Computed values

MgMnF$_5$ [P$\bar{1}$, #2]
functional: r2SCAN+U
magnetic moment: 0.00 μB/atom

NaLi$_3$SiO$_4$ [I4$_1$/a, #88], Fe$_\text{Li}$, at (0.0, 0.39, 0.32), Wyckoff 16f
functional: r2SCAN with HSE06 band edges
emission width at 300 K (electron capture at charge +2): 0.79 eV

ordered Bi$_2$Sn$_{0.5}$Si$_{0.5}$O$_5$ [Cm, #8]
functional: GW (G0W0@HSE06)
median energy of the optical transitions: 8.580 eV

MnSe$_2$O$_5$ [C2/c, #15], (11$\bar{1}$) surface, top layer O, then Se, from the bulk band edges
functional: HSE06
surface electron affinity: 2.33 eV

Rb$_3$Sn$_2$(SO$_4$)$_2$Cl$_3$ [C2/m, #12]
functional: r²SCAN
electron mass (along b): 0.75 m_e
electron mass (normal to the ab plane): 1.2 m_e
electron mass (along a): 9.8 m_e

SrBiCuOSe$_2$ [P2$_1$/m, #11], for T = 300 K
functional: r²SCAN
median free path (heat carriers): 12 nm
median speed (heat carriers): 1.8 km/s
median lifetime (heat carriers): 5.9 ps

ordered CaCu$_2$Sn$_{0.5}$Ge$_{1.5}$ [P$\bar{4}$m2, #115], recoil-free γ-ray resonance absorption by tin-119
functional: r²SCAN
isomer shift against CaSnO3 or SnO2 (Sn): 1.93 mm/s
quadrupole splitting (Sn): 1.35 mm/s
field gradient Vzz (Sn): -16.3 ×10²¹ V/m²
field gradient's asymmetry (Sn): 0.00

GaAlN2 [P3m1]
functional: G0W0@r2SCAN, with spin-orbit coupling where it matters, at 300 K
density-of-states mass of the holes by G0W0: 2.23 mₑ

ordered Mg$_{0.5}$Zn$_{0.5}$S [P$\bar{4}$m2, #115]
functional: r²SCAN
energy above hull: 31 meV/atom
cohesive energy: 3.57 eV/atom
density: 3.03 g/cm³

ordered TiNi$_2$Al$_{0.5}$Ga$_{0.5}$ [P4/mmm, #123]
functional: HSE06
remark: doubtful: it relaxed to a cell whose proportions differ from the given one's by over 8%
density of states within about 0.2 eV of the Fermi level: 0.564 states/eV per atom

PbAcO$_2$F [P2$_1$/m, #11]
functional: r²SCAN
formation energy: -2.91 eV/atom

Ni2AuInSb [P3m1], (11-20) surface, 8.5 Å film
functional: HSE06
remark: doubtful: it includes the strain energy of another functional's geometry
surface energy: 1.03 J/m2

TaGe9 [Cmmm]
functional: r²SCAN
density: 6.26 g/cm³
energy above competing phases: 86 meV/atom
cohesive energy: 4.27 eV/atom
states at Fermi level: 0.12 per eV per atom

GeS$_2$ (germanium disulphide) [I$\bar{4}$2d, #122], +2.4% equibiaxial strain in (110), other strain components zero
functional: HISS
theoretical smallest direct gap: 4.520 eV
energy relative to the unstrained cell: 5.477 meV/atom
mean in-plane stress, positive in tension: 1.455 GPa

Hf$_2$MoGa [P4/mmm, #123]
functional: r²SCAN
unscreened plasma energy of free electrons: 4.60 eV
least unscreened plasma energy over polarisations: 4.23 eV
lowest plasmon: 17.44 eV
sunlight absorbed by an opaque piece: 46 %
daylight through a 10 nm film: 22 %
width of hyperbolic range: 0.00 eV

LaAg$_5$Cd$_7$ [Imm2, #44]
functional: r²SCAN
mean energy of a set of vacancies: 0.78 eV

MgSc$_2$S$_4$(110)/Cu$_2$O(110)
functional: r2SCAN+rVV10
work of separation: 1.29 J/m²
shortest distance across: 1.99 Å
interface dipole: -0.11 eV

CoNi$_2$Te$_2$ [Ibam, #72], (010) surface, 10.4 Å thick
functional: r2SCAN+rVV10
work function: 4.45 eV

C$_7$H$_5$Cl$_2$FN$_2$O$_3$ [P$\bar{1}$, #2]
functional: r2SCAN+rVV10
theoretical band gap: 3.91 eV

Ca$_2$LaCu$_2$Zn$_2$Si$_4$ [Immm, #71]
functional: r²SCAN
permittivity at 633 nm (ε1): 6.4
permittivity at 633 nm (ε2): 12

CrB-type manganese monoboride, ε$_{biax}$ = +0.8% in the (010) plane
functional: PET-OMat-S (machine-learned potential)
volume: 8.4 Å³/atom
experiment: unstrained MnB (Pnma): volume = 8.58 Å³/atom (diffraction)

NiTeSe$_2$ [R$\bar{3}$m, #166]
functional: r²SCAN
width of hyperbolic range: 0.00 eV
mean interband ε2 from 800 to 2500 nm: 45

CHN$_5$O$_3$ [Cc, #9], -2.4% strain along the [001] axis, no transverse cell relaxation
functional: mTASK
remark: doubtful
hole mass (harmonic mean over directions): 5.194 m_e

V$_2$Mo$_2$C$_3$ [C2/m, #12]
functional: PBEsol+DMFT at 600 K with a fixed double counting
magnetic ions' share of the states at the poorer edge of the gap by DMFT, taken as 0 if there is no gap or a wide band sets it: 0.00 %

LaPd$_4$Au [Cmmm, #65]
functional: r²SCAN
shear modulus: 47.1 GPa
Young's modulus: 127 GPa
Poisson ratio: 0.35
density: 11.1 g/cm³
hydrostatic bulk modulus: 137 GPa
universal anisotropy index: 0.22

FeU2S5 [C2/c], at 600 K
functional: r²SCAN
frequency below which heat is carried (50%): 38 cm-1
frequency below which heat is carried (90%): 97 cm-1

RbNa$_2$Au$_3$BiSb [R3m, #160]
functional: SevenNet-0 (machine-learned potential)
formation energy: -0.39 eV/atom

Pd$_3$Zn [I4/mmm, #139]
functional: r²SCAN
theoretical band gap: 0.00 eV

Pm-3m CuAu3(100) on Cmcm Sr3Sn2O7(100)
functional: r2SCAN+rVV10
shortest distance across: 1.86 Å
interface dipole: 2.34 eV

Sc$_2$S$_3$ (discandium trisulfide) [P$\bar{1}$, #2], Zr$_\text{Sc}$, 2i site at (0.33, 0.84, 0.48), under the growth conditions most favorable for the defect
functional: r2SCAN with HSE06 band edges
remark: further charges may be stable
formation energy with Fermi level in mid gap: -0.52 eV

Ni$_2$B (dinickel boride) [I4/mcm, #140], (211) surface, top layer B, then Ni
functional: r²SCAN
surface energy: 2.41 J/m2

Y$_6$GaSe$_4$ [Cmcm, #63]
functional: r2SCAN+rVV10
mean Bader charge (Y): 1.49 e
mean Bader charge (Ga): -2.39 e
mean Bader charge (Se): -1.64 e